Calculated properties

crystal & space group & theory & remark & result & measured \\
\hline
Hg$_3$Zn$_3$Se$_5$Te & P3m1, trigonal & r2SCAN & doubtful: the gap is so narrow that the bands may be crossed or inverted & calculated lowest direct bandgap 0.062 eV & - \\
MoPt$_2$ & I4/mmm, tetragonal & SG4 & - & V/N 14.9 Å^3/atom & MoPt2 (Immm): volume 15.06 Å³/atom (diffraction) \\
Sc$_5$P$_4$Se & I4/m, tetragonal & r2SCAN & - & formation energy per atom -1.78 eV atom⁻¹ & - \\
Fm-3m Cu(110) on Pnma SrTa2O6(001) & - & r²SCAN+rVV10 with HSE06 band edges & this method failed a lab check: a barrier's change between two metals on one substrate & n-type SBH 0.471 eV; p-type SBH 4.33 eV & - \\